Computed values

Compound  Space group  System  Functional  Remark  Result  expt.
lanthanum niobate (LaNbO4)  Cmc2_1  -  r²SCAN  without LO-TO splitting  ω_max(Γ) 804 cm^-1  LaNbO4 (monoclinic fergusonite, C2/c): highest zone-centre phonon 803.4 cm⁻¹ (powder, 300 K, Raman spectroscopy)
Rb3Nb2AsSe11  Cc  -  r2SCAN+rVV10  -  enthalpy of formation -0.87 eV atom⁻¹  -
BaZrSb2O8  P-3m1  -  SevenNet-l3i5 (machine-learned potential)  -  arithmetic mean of the Voigt and Reuss shear moduli 17.86 GPa; Hill-averaged Young's modulus 47.84 GPa; elastic stiffness coefficient c11 100.5 GPa; elastic stiffness coefficient c12 63.78 GPa; elastic stiffness coefficient c13 20.44 GPa; elastic stiffness coefficient c33 65.62 GPa  -
LaRh2(111)/lithium oxide (111)  -  -  r2SCAN+rVV10  this method failed a lab check: work of separation  work of interfacial separation 1.13 J/m2  -
a-Se-Sb (38 at.% Sb, balance Se)  -  -  r2SCAN+rVV10  -  gravimetric density 5.252 g/cm³; avg. bond length 2.650 angstrom; ΔE_f -0.176 eV atom⁻¹  -
Y2Ir4Ga3Ge  P-4m2  -  r²SCAN  -  imaginary dielectric function ε_2 (interband only) at 3 eV 13; imaginary dielectric function ε_2 (interband only) at 5 eV 7.1  -
Ba8Ag2Al  Cm  -  r²SCAN  -  average aluminum spin moment with its induced spin polarisation included 0.08 μ_B  -
HgReO3  F-43m  -  the learned potential PET-MAD, at its own relaxed structure and not DFT's  -  mean atomic volume of the MLFF-optimized structure 14.03 Å^3/atom; ML-potential energy of formation for structures optimised with the same potential -1.244 eV atom⁻¹; MLIP energy above competing phases (MLIP-relaxed structures) 163 meV/atom  -
CrSbS2  Pc  -  r2SCAN+rVV10  -  density of states at the Fermi level with spin-orbit coupling 0.16 per eV per atom  -
La2MgO4  Cmce  holes  r2SCAN with spin–orbit coupling  -  Seebeck coefficient S at T = 900 K and doping concentration 1e+18 cm⁻³ 875 μV K⁻¹; Seebeck coefficient S at T = 900 K and doping concentration 1e+19 cm⁻³ 677 μV K⁻¹; Seebeck coefficient S at T = 900 K and doping concentration 1e+20 cm⁻³ 479 μV K⁻¹; Seebeck coefficient S at T = 900 K and doping concentration 1e+21 cm⁻³ 284 μV K⁻¹  -
NaBr2Cl6  C2/c  -  r2SCAN+rVV10  -  mean Bader basin volume V_Bader of Na 9.5 Å3; mean Bader basin volume V_Bader of Br 31.0 Å3; mean Bader basin volume V_Bader of Cl 30.6 Å3  -
ErNi5H6  P3m1  -  r²SCAN  4f moments left out; the magnetic order is undecided  max. atomic moment 0.22 μ_B; saturation magnetisation μ_0M_s 0.09 T; abs((N_↑ − N_↓)/(N_↑ + N_↓)) at E_F 2 %; energy gain of the FM state over the most stable alternative spin configuration 1 meV per magnetic atom  -
PbGe(PO4)2  C2/c  (20-1)-oriented surface, terminated by a half layer of PbO2 over 2 O, from the bulk band edges  r²SCAN  -  surface electron affinity χ 3.11 eV  -
tetragonal barium peroxide  -  -  r²SCAN  -  thermal-expansion term (dE_g/dT)_TE at room temperature -0.11 meV/K; ΔE_g from zero-point lattice expansion -9 meV; thermal expansion (TE) correction to the static-lattice bandgap at room temperature -31 meV  -
ZrCuGe2  P4/nmm  -  r²SCAN  -  elastic shear modulus 78.5 GPa; Young's modulus (Y) 195 GPa; Poisson coefficient 0.24; volumetric mass density 7.55 g/cm³; bulk modulus B 126 GPa; Ranganathan–Ostoja-Starzewski anisotropy index 0.29  -
YPtGe2  Immm  -  r²SCAN  -  ratio of absorption cross-section to particle volume for a small sphere suspended in water at wavelengths of 400 to 700 nm 12 μm²/μm³; ratio of absorption cross-section to particle volume for a small sphere suspended in water at wavelengths of 700 to 1350 nm 6.0 μm²/μm³  -
La2OSe2  Cmc2_1  (110)-oriented surface, 4.0 Å thick film  optPBE-vdW  -  surface ionization energy 4.61 eV  -
Al4GeSiAs4  P3m1  -  HSE06  -  computed minimum direct energy gap 0.64 eV; volumetric mass density 3.73 g/cm³; energy above the convex hull of competing phases 21 meV/atom  -
RaRe2O8  P-3m1  -  r2SCAN+rVV10  -  average electron effective mass 1.80 m_e  -
C6H4BaN2O5  P-1  -  r2SCAN+rVV10  -  computed change in the smallest direct energy gap per unit volumetric strain 2.08 eV; bulk modulus B 25.0 GPa  -
VFeCoRh  I-4m2  -  r2SCAN with spin–orbit coupling  -  spin part of the magnetisation 0.77 T  -
TiMo2Co  Imm2  -  HSE06  -  computed bandgap energy 0.00 eV  -
ZrSnSe4  Imm2  for T = 300 K  r2SCAN+rVV10  -  median speed of heat-carrying phonons along the lowest-κ direction 1.3 km s⁻¹; median relaxation time of heat-carrying phonons along the lowest-κ direction 37 ps  -
CuZn(110)/corundum-structured alumina(0001) stack  -  -  r2SCAN+rVV10  this method failed a lab check: a work of adhesion's change between two substrates  work of separation (WoS) 0.96 J/m2; effective work of adhesion min(W_sep, 2γ_metal) 0.96 J/m2; Young's contact angle 114 degrees  -